Simulation summary

monoclinic MgPb₂Se₆Sn₃ [C2/m]
functional: MACE-MPA-0 (machine-learned potential)
softest optical mode frequency at q = 0 (negative if unstable): -37.57 1/cm

monoclinic O₉PbSn₄ [C2]
functional: DFT-HSE06
volume: 16 Å3/atom

YScAg2 [P4/mmm]
functional: DFT-r2SCAN
Drude plasma frequency: 4.89 eV
root mean square (RMS) electron velocity on the Fermi surface: 5.77 ×10⁵ m/s
ρ0 × λ: 12.2 ×10⁻¹⁶ Ω m²
minimum plasma frequency: 4.79 eV
maximum plasma frequency: 5.08 eV
resistivity × MFP along the best axis: 11.0 ×10⁻¹⁶ Ω m²

rhombohedral Mo₃NiTa₂ [R3̄m]
functional: DFT-PBEsol
ρ0λ within the basal plane: 9.012 10⁻¹⁶ Ω m²
c-axis resistivity–mean free path product: 10.45 10⁻¹⁶ Ω m²
Poisson's ratio (Voigt–Reuss–Hill average): 0.358
longitudinal sound velocity vl (polycrystalline): 5.252 km s⁻¹
polycrystalline transverse sound velocity: 2.470 km s⁻¹
Debye temperature ΘD from the average sound velocity: 331.6 K

hexagonal Ir₃Si₂Sr [P6/mmm]
functional: DFT-r2SCAN
EFG Vzz (Sr): 5.17 ×10²¹ V/m²
EFG asymmetry parameter η at the Sr site: 0.00
absolute value of eQV_zz/h at the strontium nucleus: 38.1 MHz
highest NQR transition frequency for Sr: 6.35 MHz
EFG Vzz (Si): -2.72 ×10²¹ V/m²
EFG asymmetry parameter η at the Si site: 0.00

triclinic Br₄Hg₂Np [P1̄]
functional: r2SCAN+U
opposite-spin valence band edge below the VBM: 0.26 eV
opposite-spin CBM relative to the overall CBM: 0.01 eV

triclinic C₁₄H₁₅NO₅ [P1̄]
functional: r2SCAN+rVV10
EFG Vzz (N): -5.80 ×10²¹ V/m²
EFG asymmetry parameter η at the N site: 0.70
absolute value of eQV_zz/h at the nitrogen nucleus: 2.87 MHz
highest NQR transition frequency for N: 2.65 MHz

ZrCoRuSi2 [I-4m2]
functional: DFT-r2SCAN
reflectance at a wavelength of 450 nm: 44 %
reflectance at a wavelength of 550 nm: 47 %
reflectance at a wavelength of 633 nm: 52 %
reflectance at a wavelength of 650 nm: 53 %

rhombohedral C₄Cs₃F₄O₁₂Pb₅PoRb [R3m]
functional: DFT-r2SCAN
ρ: 5.86 g/cm^3
energy above the convex hull of competing phases: 17 meV/atom

monoclinic CrLa₂S₆Sc [P2₁/c]
functional: DFT-HSE06
ε∞: 7.35
refraction index: 2.71
birefringence δ: 0.072
sub-gap reflectivity R: 0.213
electronic polarizability: 35.1 Å³ per formula unit

monoclinic Co₂Ge₂NbV [Pm], Co-site Ni (Ni_Co) (site 1 of 8), 1 in 16
functional: r2SCAN+rVV10
remark: doubtful: it includes the strain energy of another functional's geometry
substitution energy: 0.6 eV

monoclinic SeTe [C2/m]
functional: r2SCAN+D3(BJ)
volume: 30 Å3/atom

orthorhombic Al₄Co [Cmmm]
functional: r2SCAN, from the Fermi surface
average plasma frequency: 4.68 eV

HgBeTe2 [I-42d]
functional: AMSET without the carriers' screening of phonons (r2SCAN's bands fitted to HSE06's, with spin-orbit coupling)
relative contribution of polar optical phonons to electron scattering in the pure crystal at 600 K: 91 %
n-type power factor anisotropy at 600 K (AMSET, best-axis peak over worst-axis value at the same doping): 5.9
peak n-type thermoelectric power factor S²σ at 600 K along the most favorable axis, from AMSET: 35.7 μW/(cm K²)
n-type electrical conductivity from AMSET at a carrier density of 10¹⁹ cm⁻³ and T = 600 K: 50 S/cm
μe (n = 10¹⁹ cm⁻³, 600 K, AMSET): 31 cm2/V·s

orthorhombic PdSe₂ [Pbca], +1% uniaxial strain along [100]
functional: rev-vdW-DF2
volume: 21 Å3/atom
experiment: unstrained PdSe2 (Pbca): volume = 21.20 Å³/atom (diffraction)

trigonal NbO₆PaV [P3̄1c]
functional: r2SCAN+U
energy separation to the next valence band of the same spin: 0.09 eV